- ordered Hf0.5Zr0.5O2 (P21): GW (G0W0@r²SCAN) computed bandgap energy 6.09 eV
- Li2BaCaN2 (Pmn21): r²SCAN computed bandgap energy 1.55 eV
- LaAg2 (Imma): r²SCAN computed bandgap energy 0.00 eV
- K2BiF5 (potassium pentafluorobismuthate(III)) (Cmcm): HSE computed bandgap energy 6.41 eV
- Cs2Li3InS4 (I-42d): r²SCAN computed bandgap energy 3.26 eV
- Pt5RhO8 (P-4m2): GGA-PBEsol computed bandgap energy 0.00 eV
- β-zirconium chloronitride: HSE computed bandgap energy 2.84 eV [experimental value: band gap 2.5 eV]
- PrPt3B (P4mm): r²SCAN (remark: 4f levels left out) computed bandgap energy 0.00 eV
- Mo3Sb7 (Im-3m): r²SCAN computed bandgap energy 0.00 eV
- (010)-oriented ordered Ga0.5Al0.5N surface (Cm), thickness t = 6.3 Å: GGA-PBEsol computed bandgap energy 2.32 eV
- Na3VSeS3 (Cc): HSE computed bandgap energy 1.84 eV
- NaH (sodium hydride) (Fm-3m): r²SCAN computed bandgap energy 4.40 eV
- rock-salt strontium monotelluride (Fm-3m), under 4 GPa pressure: r²SCAN computed bandgap energy 1.92 eV [experimental value: SrTe (Fm-3m) at ambient pressure: smallest direct gap 3.6 eV (optical spectroscopy)]
- ZrH2O (P63/mmc): vdW-DF3-opt2 computed bandgap energy 0.00 eV
- Cs2AgGaBr6 (P-3m1): HSEsol computed bandgap energy 2.72 eV
- MgMnBr5 (P1): r²SCAN+rVV10 computed bandgap energy 0.75 eV